Q: What does PBEsol+U give for orthorhombic BaCuF4 (space group Cmc21)?
A: The ε(0) is 13.

Q: What does mBJ give for orthorhombic Al3P2N (space group Cmc21) (remark: doubtful)?
A: The mh* (harmonic average over directions) is 0.679 m_e.

Task: estimate the DFT (PBEsol) result for MgMoN2 (space group P63/mmc) (+1% biaxial strain in the (0001) plane) (remark: without LO-TO splitting).
Answer: maximum zone-center phonon frequency (no LO-TO splitting) 769 cm^-1

Q: What does DFT (PBE) give for Ti2VB3H3 (space group P-3m1)?
A: The mass density is 4.42 g/cm³, the decomposition energy (negative if stable) is 40 meV per atom, the energy of cohesion is 5.28 eV atom⁻¹ and the electronic density of states at the Fermi level N(EF) is 0.36 per eV per atom.

Q: What does r2SCAN meta-GGA give for half-Heusler LiCdAs?
A: The mass density is 5.22 g/cm³, the decomposition energy (negative if stable) is -73 meV per atom and the energy of cohesion is 2.43 eV atom⁻¹.

Q: What does DFT (PBE) give for MgAl2Se4 spinel?
A: The electron band mass is 0.37 m_e.

Q: What does SCAN give for the B20 cobalt monosilicide (001) surface (thickness t = 11.0 Å) (remark: doubtful: it includes the strain energy of another functional's geometry)?
A: The surface formation energy is 2.2 J m⁻².

Q: What does r²SCAN+U give for monoclinic NaCuNiF6 (space group Pc)?
A: The mass density is 4.08 g/cm³ and the decomposition energy (negative if stable) is 12 meV per atom.

Task: estimate the PET-OMat-S (machine-learned potential) result for tetragonal BeCu2S2 (space group I4/mmm) (remark: without LO-TO splitting).
Answer: maximum zone-center phonon frequency (no LO-TO splitting) 297 cm^-1

Q: What does r2SCAN meta-GGA give for tetragonal EuRh2Cd2 (space group I4/mmm)?
A: The largest atomic magnetic moment is 6.73 Bohr magnetons, the magnetic polarization J is 0.73 T, the absolute value of the spin polarization at EF is 65 % and the energy of the lowest non-ferromagnetic order relative to the ferromagnetic state is 1 meV per magnetic atom.

Q: What does DFT (PBEsol) give for tetragonal AgAl3 (space group I4/mmm)?
A: The volume is 16 Å3/atom.

Task: estimate the r²SCAN+rVV10 result for AgInSnS4 (space group Imma).
Answer: formation energy from the elements -0.6 eV atom⁻¹

Task: estimate the DFT (PBEsol) result for NaCl-type strontium sulphide (ε = +1% along [001], all other strain components zero).
Answer: mean nearest-neighbor separation 2.984 Å, d_min(Sr–first shell) 2.984 Å and first-shell Sr bond distance (max.) 3.014 Å

Task: estimate the MACE-MPA-0 (machine-learned potential) result for tetragonal ScGaAl2N4 (space group P-42m) (+3.6% (001) biaxial strain).
Answer: lowest Γ-point phonon frequency excluding acoustic modes (imaginary reported as negative) 181.9 cm^-1

Task: estimate the r2SCAN meta-GGA result for tetragonal ThTl2In (space group P4/mmm).
Answer: magnetic moment per atom 0.0 μB per atom

Q: What does HSE06, with the vacuum from r²SCAN+rVV10 give for the rhombohedral Na3Ag3Bi2 (0001) surface (space group R-3m)?
A: The surface ionization potential from the HSE06 hybrid functional is 3.66 eV and the E_vac − EC (HSE06) is 3.19 eV.

Task: estimate the DFT (PBEsol) result for orthorhombic BaBiO2Cl (space group Cmcm).
Answer: formation energy from the elements -2.1 eV atom⁻¹

Task: estimate the DFT (PBEsol) result for the tetragonal Nb2CN (110) surface (space group P4/mmm) (thickness t = 8.8 Å).
Answer: electronic DOS in a window of about ±0.2 eV centered on the Fermi energy 0.502 states/eV per atom

Task: estimate the DFT (PBEsol) result for Pd3Pt5P (space group Cmcm) (wavelength: 633, thickness: 10).
Answer: CIE 1976 colour parameter b* 4, CIELAB chroma C*ab 4, planar-surface αs 29 %, T_vis (daylight, 10 nm thick film) 21 %, hyperbolic bandwidth 0.00 eV and reflectance difference between polarizations at 633 nm 9 points

Task: estimate the r2SCAN meta-GGA result for tetragonal TiSnOF4 (space group P4).
Answer: formation energy from the elements -3.0 eV atom⁻¹

Task: estimate the HSE06 hybrid DFT result for orthorhombic PbGa2O4 (space group Ama2).
Answer: theoretical direct band gap 4.81 eV

Task: estimate the GW (G0W0@PBE) result for 1T-SnSSe (+1% (0001) biaxial strain).
Answer: theoretical Eg 1.2 eV
Experiment gives SnSSe (alloy, P-3m1) a band gap of 1.59 eV (nanostructure, diffuse reflectance).

Task: estimate the DFT (PBEsol) result for cubic YPt2 (space group Fd-3m).
Answer: logarithmic average phonon frequency ω_log 5.8 meV, clean-limit London penetration depth 67 nm, clean-limit coherence length 485 nm, superconducting gap variation over the Fermi surface 102 % and λ⟨ω²⟩ 57 meV²

Q: What does r2SCAN meta-GGA give for trigonal ordered Ga0.5Sc0.5N (space group P3m1) (constrained to the GaAlN2 lattice)?
A: The theoretical Eg is 3.6 eV.